Measured properties

- MnSe (alpha, NaCl type, Fm-3m, Z = 4, 250 K): cell volume (measured) 162.4 Å³
- Be3P2H4O10 (C2/c, 76 atoms per cell, diffraction): cell volume (measured) 695.5 Å³
- B2H4C6SeN2Cl6 (C2/c, 84 atoms per cell, 296 K, diffraction): cell volume (measured) 1353 Å³
- SmIr4B4 (NdCo4B4 type, P42/n, Z = 2, X-ray diffraction): cell volume (measured) 229 Å³
- Pb (fcc (A1), Fm-3m, 4 atoms per cell, 293 K, 99.999% purity, X-ray diffraction): cell volume (measured) 121.3 Å³
- UAl3C3 (P63/mmc, P63/mmc, 14 atoms per cell): cell volume (measured) 172.8 Å³
- La (fcc, Fm-3m, 4 atoms per cell, powder, 298 K, minority phase in V-Fe-Ti-Cr-La alloy, 5 at% La, XRD Rietveld refinement): cell volume (measured) 148 Å³
- Mg4As6Ir7 (Im-3m, Z = 2, diffraction): cell volume (measured) 527.9 Å³
- Tl3FeCl5 (Cs3CoCl5 type, I4/mcm, 36 atoms per cell, powder, X-ray diffraction): cell volume (measured) 1040 Å³
- PtP2 (Pa-3, 12 atoms per cell, Guinier X-ray powder diffraction): cell volume (measured) 184.8 Å³
- MgGa2O4 (H1_1 (spinel type), Fd-3m, 56 atoms per cell, diffraction): cell volume (measured) 571.8 Å³
- Cr2AlC (hexagonal 211 MAX phase, P63/mmc, Z = 2, ceramic, low-incidence XRD): cell volume (measured) 90.71 Å³
- CoF3 (P321, 12 atoms per cell, diffraction): cell volume (measured) 147 Å³
- K (Im-3m, 2 atoms per cell, 9 K): cell volume (measured) 143.9 Å³
- C6H6O5N2 (P-1, Z = 2, 293 K, diffraction): cell volume (measured) 373.4 Å³
- CaZnSO (P63mc, Z = 2): cell volume (measured) 139.4 Å³
- Mg2NF (tetragonal, I41/amd, Z = 4, powder X-ray diffraction): cell volume (measured) 176 Å³
- Ca3GeO (Imma, Z = 4, single crystal, 100 K, single-crystal XRD): cell volume (measured) 420.8 Å³
- ThN (fcc, Fm-3m, Z = 4): cell volume (measured) 137.3 Å³
- Bi (trigonal, R-3m, hexagonal axes, 6 atoms per cell): cell volume (measured) 212.3 Å³
- HoAuPb (MgAgAs type, F-43m, Z = 4, X-ray powder diffraction): cell volume (measured) 303.2 Å³
- NaGdSe2 (NaFeO2 type, R-3m, hexagonal axes, 12 atoms per cell): cell volume (measured) 312.9 Å³
- NaCrO2 (R-3m, hexagonal axes, 12 atoms per cell): cell volume (measured) 122.4 Å³
- C14H18Cl2N2Pd (P-1, 37 atoms per cell, 293 K, diffraction): cell volume (measured) 389 Å³